DFT results

crystal, space group, functional, αV/3 (300 K) [×10⁻⁶ K⁻¹], thermodynamic Grüneisen parameter γth at room temperature, heat capacity at constant pressure (300 K) [J/(mol K)], absolute entropy at 298.15 K [J/(mol K)], expt.
Nb3Sb, Pm-3n, r2SCAN meta-GGA, 6.845, 1.732, 96.48, 126.88, "Nb0.75Sb0.25 (alloy, Pm-3n): heat capacity 24.45 J/(mol K) (300 K, heat-pulse calorimetry)"
Heusler HfPd2Al, -, DFT (PBEsol), 11.81, 2.449, 99.56, 164.72, "linear thermal expansion coefficient 14 10⁻⁶/K (cubic Heusler, 293 to 723 K, high-temperature powder x-ray diffraction)"
LiAlGe, F-43m, DFT (PBEsol), 13.26, 1.176, 66.48, 73.47, -
silver gallium oxide (AgGaO2), C2/m, DFT (PBEsol), 7.499, 1.224, 80.60, 90.72, -